{"formula": "monoclinic S3SeTi5", "sg": "Cm", "xc": "PBEsol+DMFT", "γ [mJ/(mol K²)]": 21.402}
{"formula": "tetragonal In5PdSc", "sg": "P4/mmm", "xc": "PBEsol+DMFT", "γ [mJ/(mol K²)]": 7.273}
{"formula": "monoclinic S4VZr", "sg": "Pc", "case": "(010) surface, film 6.0 angstroms in thickness", "xc": "PBEsol+DMFT", "γ [mJ/(mol K²)]": 97.38}
{"formula": "Sc2TiSiC", "sg": "P4/mmm", "xc": "PBEsol+DMFT", "γ [mJ/(mol K²)]": 9.015}
{"formula": "MoP", "sg": "P-6m2", "xc": "PBEsol+DMFT", "γ [mJ/(mol K²)]": 1.968, "lab value": "Sommerfeld coefficient 2.38 mJ/(mol K²) (from the heat capacity, on a single crystal)"}
{"formula": "cubic CoHfNiZr", "sg": "F-43m", "xc": "PBEsol+DMFT", "γ [mJ/(mol K²)]": 11.708}
{"formula": "L12 SnNi3", "sg": "Pm-3m", "xc": "PBEsol+DMFT", "γ [mJ/(mol K²)]": 9.136, "lab value": "SnNi3 (P63/mmc): Sommerfeld coefficient 9 mJ/(mol K²) (from the heat capacity, on a polycrystal)"}
{"formula": "Y2CoAl", "sg": "P4/mmm", "case": "(110) surface, 4.8 Å film", "xc": "PBEsol+DMFT", "γ [mJ/(mol K²)]": 14.336}
{"formula": "tetragonal FeSi2Ta2", "sg": "P4/mbm", "case": "at p = 6 GPa", "xc": "PBEsol+DMFT", "γ [mJ/(mol K²)]": 2.340}
{"formula": "Zn3CoN", "sg": "P4/mmm", "case": "-1% uniaxial strain along [001]", "xc": "PBEsol+DMFT", "γ [mJ/(mol K²)]": 9.100}
{"formula": "hexagonal Fe3Se4", "sg": "P63/m", "case": "constrained to the Ti3Se4 lattice", "xc": "PBEsol+DMFT", "γ [mJ/(mol K²)]": 64.421}
{"formula": "hexagonal GaMg2Ru", "sg": "P63/mmc", "xc": "PBEsol+DMFT", "γ [mJ/(mol K²)]": 4.280}
{"formula": "orthorhombic InTi", "sg": "Pmma", "xc": "PBEsol+DMFT", "γ [mJ/(mol K²)]": 8.182}
{"formula": "β-Ge2Mo", "sg": "I4/mmm", "case": "-2.4% biaxial strain parallel to (100)", "xc": "PBEsol+DMFT", "γ [mJ/(mol K²)]": 1.134}
{"formula": "TiPt2Al", "sg": "P4/mmm", "case": "-3% biaxial strain in the (001) plane", "xc": "PBEsol+DMFT", "γ [mJ/(mol K²)]": 5.740}
{"formula": "NbAl2W12", "sg": "I4/m", "xc": "PBEsol+DMFT", "γ [mJ/(mol K²)]": 17.87}
{"formula": "Hf2VMo2", "sg": "R-3m", "xc": "PBEsol+DMFT", "γ [mJ/(mol K²)]": 16.370}
{"formula": "V2IrTe6", "sg": "C2/m", "case": "(010) surface, 4.0 Å film", "xc": "PBEsol+DMFT", "γ [mJ/(mol K²)]": 80.820}
{"formula": "marcasite-type CoSe2", "case": "(010) surface, film 11.4 angstroms in thickness", "xc": "PBEsol+DMFT", "γ [mJ/(mol K²)]": 4.485}
{"formula": "VSnSe3Te", "sg": "Cm", "case": "on the lattice of VPtSe3Te", "xc": "PBEsol+DMFT", "γ [mJ/(mol K²)]": 30.120}
{"formula": "orthorhombic AlTaV", "sg": "Imma", "xc": "PBEsol+DMFT", "γ [mJ/(mol K²)]": 6.675}
{"formula": "hexagonal Co4NiPt", "sg": "P6/mmm", "case": "at p = 3 GPa", "xc": "PBEsol+DMFT", "γ [mJ/(mol K²)]": 184.26}
{"formula": "hexagonal Cd3Ru2Y", "sg": "P6/mmm", "xc": "PBEsol+DMFT", "γ [mJ/(mol K²)]": 20.772}
{"formula": "hexagonal Mn3Ni2Y", "sg": "P6/mmm", "xc": "PBEsol+DMFT", "remark": "not the ground state", "γ [mJ/(mol K²)]": 77.04}